DFT results

GGA-PBEsol predicts that CdAs2O6 [P-31m] (+1.5% biaxial strain in the (0001) plane) has a static dielectric constant ε0 of 11.7.
r²SCAN predicts that hexagonal Ba3GaN3 [P63/m, No. 176] has a mean atomic volume of 22.9 Å^3/atom.
r2SCAN+rVV10 predicts that tetragonal thorium monoselenide [P4/nmm, No. 129] has a formation energy per atom of -1.75 eV atom⁻¹.
r2SCAN+U gives tetragonal Ac2NiMnO6 [I4/mmm, No. 139] a mass density of 9.09 g cm⁻³ and a ΔE vs. competing phases of 12 meV atom⁻¹.
r²SCAN gives monoclinic Ba8Fe3N8 [C2/m, No. 12] a net magnetization of 0.00 μB/atom.
HSE gives triclinic dicalcium magnesium disilicate [P-1, No. 2] a mean atomic volume of 12.0 Å^3/atom. As measured, Ca2MgSi2O7 (P-421m) has a volume of 12.82 Å³/atom (348 K, diffraction).
HSEsol gives tetragonal Na2BaSbH [P4/mbm, No. 127] a net magnetization of 0.00 μB/atom.
GGA-PBE gives NaCl-type thulium monosulfide a mass density of 8.34 g cm⁻³, a ΔE vs. competing phases of -150 meV atom⁻¹ and a total DOS at the Fermi energy of 0.44 per eV per atom.